First-principles data

- NbW3S2Se6 (P-6m2): HSE06+D3(BJ) (remark: doubtful: it includes the strain energy of another functional's geometry) heat of formation -0.75 eV per atom
- SrLaCuTe3 (Cmcm): r2SCAN+rVV10 main component Vzz of the EFG tensor at Sr -2.95 ×10²¹ V/m², Sr quadrupolar asymmetry parameter ηQ 0.34, absolute value of eQV_zz/h at the strontium nucleus 21.8 MHz, highest Sr NQR frequency 3.60 MHz, main component Vzz of the EFG tensor at La 1.00 ×10²¹ V/m², La quadrupolar asymmetry parameter ηQ 0.80
- Sr4Al5La (P4/mmm): DFT (PBEsol) cell volume per atom 28.8 Å3/atom
- GaMo4S8 (F-43m): r2SCAN+D4 computed Eg 0.30 eV
- Cs3Ca2PaS6 (C2/m): r2SCAN+rVV10 cell volume per atom 29.4 Å3/atom
- AgZn2In2 (C2/c): DFT (r2SCAN) main component Vzz of the EFG tensor at Ag 6.76 ×10²¹ V/m², Ag quadrupolar asymmetry parameter ηQ 0.92, main component Vzz of the EFG tensor at Zn -2.00 ×10²¹ V/m², Zn quadrupolar asymmetry parameter ηQ 0.73, absolute value of eQV_zz/h at the zinc nucleus 5.91 MHz, highest Zn NQR frequency 1.63 MHz
- ScTi2W (P4/mmm): DFT (r2SCAN) mean imaginary dielectric constant ε₂ due to interband transitions at wavelengths of 800 to 2500 nm 32
- Rb2TeO3 (P321), -0.75% biaxial strain in the (0001) plane: hybrid DFT (HSE06) cell volume per atom 23.4 Å3/atom [lab value: unstrained Rb2TeO3 (C2/m): volume 22.73 Å³/atom (diffraction)]
- LaBi2Sb (P4/mmm): r2SCAN+rVV10 N_5d(EF) of La in states/(eV·La atom) 0.44, N_4f(EF) of La in states/(eV·La atom) 0.17, N_6s(EF) of Bi in states/(eV·Bi atom) 0.040, N_6p(EF) of Bi in states/(eV·Bi atom) 0.51, N_5s(EF) of Sb in states/(eV·Sb atom) 0.033, N_5p(EF) of Sb in states/(eV·Sb atom) 0.51
- Zn3Se2Te (P3m1): DFT (PBEsol) minimum optical phonon frequency ω_min at the Γ point (imaginary modes negative) 37.93 cm^-1, average lattice thermal conductivity at room temperature 11.59 W/mK, κL (⊥ c, 300 K) 12.08 W/mK, phonon thermal conductivity along the c-axis at room temperature 10.62 W/mK, average lattice thermal conductivity of the isotopically pure crystal at room temperature 12.08 W/mK
- SrNiCu2Ga4 (R-3m): DFT (r2SCAN) heat of formation -0.30 eV per atom
- SnO(SO4) (C2/c), for T = 300 K: DFT (r2SCAN) median phonon group velocity (heat-carrying modes) 2.4 km s⁻¹
- Sr2ZrTiO6 (I4/m): DFT (r2SCAN) (remark: has imaginary modes) max. polar LO freq. 750 cm^-1
- LaY3O6 (C2), Mg on Y's site, site 4c at 0.24 0.28 0.74, in the growth that favours it most: r2SCAN with HSE06 band edges formation energy ΔEf with the Fermi level at the center of the bandgap 0.98 eV
- In2Al4P5As (P3m1): PET-OMAD-S (machine-learned potential) heat of formation -0.41 eV per atom
- CsBaVO4 (Pnma): hybrid DFT (HSE06) computed Eg 5.65 eV
- silver aluminate (P6_3/mmc), C_O: r2SCAN with HSE06 band edges zero-phonon line (ZPL) for electron capture at q = +1 1.85 eV, E_rel (e⁻ capture at q = +1) 0.23 eV, average phonon energy for electron capture in charge state +1 79 meV, lower bound on the Huang–Rhys factor S for electron capture in charge state +1 2.9, classical nonradiative multiphonon (NMP) barrier for electron capture in charge state +1 2.83 eV, free-to-bound emission peak (radiative electron capture, initial q = +1) 1.62 eV
- (1 0 0)-oriented Cu2WO5 surface (C2/m), terminated by 2 O over Cu: DFT (r2SCAN) local magnetic moment of the topmost Cu atoms 0.59 μB
- Ta6Rh5Ir (Immm): DFT (r2SCAN) closest Ta–Ir contact distance 2.78 Å, closest Ta–Rh contact distance 2.78 Å
- C10H16O4S2 (P-1): r2SCAN+rVV10 G 6.9 GPa, Young's modulus 18.1 GPa, Poisson coefficient 0.31, ρ 1.55 g/cm^3, hydrostatic bulk modulus 15.2 GPa, universal elastic anisotropy index 2.2
- RbPbCrF6 (P3): r2SCAN+U n-type DOS effective mass 3.4 m0, effective density of states in the conduction band at room temperature 1.6e+20 cm⁻³, splitting between the lowest CB and the next like-spin CB 0.25 eV, energy offset to the CBM of the other spin channel 0.57 eV, mh* 9.3 m0, effective hole mass for density of states calculations 10 m0
- Mg6MnSe8 (Fm-3m), for T = 600 K: DFT (r2SCAN) wavenumber below which vibrational modes carry 50% of the heat current 56 cm^-1, wavenumber below which vibrational modes carry 90% of the heat current 147 cm^-1
- amorphous As44Ga20Se36: r2SCAN with HSE06's shift (remark: a learned potential made the glass) n(1550 nm) 3.150
- SrRhBi2 (Cmcm): r2SCAN+rVV10 main component Vzz of the EFG tensor at Sr 1.63 ×10²¹ V/m², Sr quadrupolar asymmetry parameter ηQ 0.16, absolute value of eQV_zz/h at the strontium nucleus 12.0 MHz, highest Sr NQR frequency 2.00 MHz, main component Vzz of the EFG tensor at Rh 0.83 ×10²¹ V/m², Rh quadrupolar asymmetry parameter ηQ 0.09
- Be2Si2As3P (C2), Fe_Si: r2SCAN, against HSE06's band edges donor transition level below the conduction band minimum 1.40 eV, acceptor charge transition level referenced to the VBM 0.22 eV, ionisation energy of the defect's deepest level with respect to the closer band edge 0.22 eV
- Nb2CrMn (P4/mmm): DFT (r2SCAN) ωp 5.89 eV, √⟨v_F²⟩ 6.29 ×10⁵ m/s, ρλ 9.43 ×10⁻¹⁶ Ω m², ħω_p,min 5.86 eV, maximum plasma energy ħω_p 5.95 eV, product of bulk resistivity and mean free path (ρ0λ) along the optimal axis 9.42 ×10⁻¹⁶ Ω m²
- VAu (P4/nmm): DFT (LDA) magnetization M 0.16 μ_B/atom
- Chevrel-phase TbMo6S8: DFT (r2SCAN) C15 3.9 GPa
- Ti5Ga2Sb (I4/mcm): DFT (r2SCAN) heat of formation -0.51 eV per atom
- Ba3Fe2WO9 (P-3m1): r2SCAN+U closest W–O contact distance 1.93 Å, closest Fe–O contact distance 1.95 Å, closest Ba–O contact distance 2.83 Å
- HfZrRh4Zn2 (P4/mmm): DFT (r2SCAN) (remark: metallic, and in good metals electrons carry most of the heat) Pugh ratio (K/G) 2.55, longitudinal speed of sound 5.18 km s⁻¹, vt 2.63 km s⁻¹, average acoustic velocity 2.95 km s⁻¹, Debye temperature 354 K, κ_min 0.95 W/mK
- HfFeRuSn (F-43m): DFT (r2SCAN) average QTAIM charge of Hf 1.52 e, average QTAIM charge of Fe -0.41 e, average QTAIM charge of Ru -1.25 e, average QTAIM charge of Sn 0.14 e